Formula; Space group; Case; experiment; Theory; Remark; ΔEf [eV/atom]
tetragonal Ag2Au5Fe; I4/mmm, No. 139; -; -; mBEEF; doubtful: it includes the strain energy of another functional's geometry; 0.0
tetragonal GeMnSn; I4mm, No. 107; -; -; r2SCAN meta-GGA; -; 0.2
cubic INa6O5P; F-43m, No. 216; -; -; r2SCAN meta-GGA; -; -2.0
orthorhombic In2RhSm; Cmcm, No. 63; -; -; r2SCAN meta-GGA; -; -0.7
cubic GeNb6Sb; Pm-3, No. 200; -; -; r2SCAN meta-GGA; -; -0.3
monoclinic PdSe3Si; C2/m, No. 12; -; -; r²SCAN+rVV10; -; -0.5
YSc3C2S2; P3m1; -; -; BLYP; doubtful: it includes the strain energy of another functional's geometry; -1.5
rhombohedral In2MgS4; R-3m, No. 166; -; -; r²SCAN+rVV10; -; -1.0
tetragonal AlBi2Ti4; I4/mcm, No. 140; -; -; r2SCAN meta-GGA; -; -0.3
monoclinic AgGaMgSe3; Cm, No. 8; -; -; mBEEF; -; -0.8
monoclinic DyLa2Se6Tl3; C2/m, No. 12; -; -; r²SCAN+rVV10; -; -1.6
tetragonal CoZr2; I4/mcm, No. 140; -; formation enthalpy -79.3 kJ/mol, or -0.274 eV per atom (by direct synthesis calorimetry); HSE06 hybrid DFT; -; -0.1
triclinic C12H18Cl2N2PdS; P-1, No. 2; -; -; r²SCAN+rVV10; -; -0.2
hexagonal AlB4Ta; P6/mmm, No. 191; -; -; r2SCAN meta-GGA; -; -0.4
trigonal Ag2As4Mg2Sr3; P-3m1, No. 164; -; -; BEEF-vdW; -; -0.9
Mn0.25Fe0.75Si; P213, No. 198; random alloy; -; r2SCAN meta-GGA; -; -0.3
triclinic Al2Na2SSe3; P1, No. 1; -; -; DFT (PBEsol); -; -1.1
cubic Cl8HgK6; Fm-3m, No. 225; -; -; r²SCAN+rVV10; -; -2.0
monoclinic Ga2Mn3O8; C2/m, No. 12; -; -; r²SCAN+U; -; -2.0
triclinic Cl6Cu2NaPb; P1, No. 1; -; -; r²SCAN+U+rVV10; -; -1.2
IrPdAs; P4/nmm; -; -; r2SCAN meta-GGA; -; -0.3
hexagonal AsK4Na2Sb; P-6m2, No. 187; -; -; r²SCAN+rVV10; -; -0.5
tetragonal Os2V; I41/amd, No. 141; -; -; r2SCAN meta-GGA; -; -0.1
hexagonal Br2HY; P63/mmc, No. 194; -; -; rVV10; -; -1.8
hexagonal PtRuTc6; P-6m2, No. 187; -; -; r2SCAN meta-GGA; -; -0.2
monoclinic Cs2PaSe4Y; P2/m, No. 10; -; -; r²SCAN+rVV10; -; -1.8
tetragonal BaCuFSe; P4/nmm, No. 129; -; -; r²SCAN+D3; -; -2.3
monoclinic Nd2NpS6Tl3; C2/m, No. 12; -; -; r²SCAN+rVV10; -; -1.6
tetragonal In2NaSbTe2; I-4m2, No. 119; -; -; rev-vdW-DF2; -; -0.4
monoclinic Cu2GaGe; P21/m, No. 11; -; -; r2SCAN meta-GGA; -; 0.0
tetragonal AgAl12Ga3; P4/mmm, No. 123; -; -; r2SCAN meta-GGA; -; 0.1
cubic GaMnNi2; Fm-3m, No. 225; -; formation enthalpy -119 kJ/mol (by high-temperature direct reaction calorimetry); PBE+D3; -; -0.3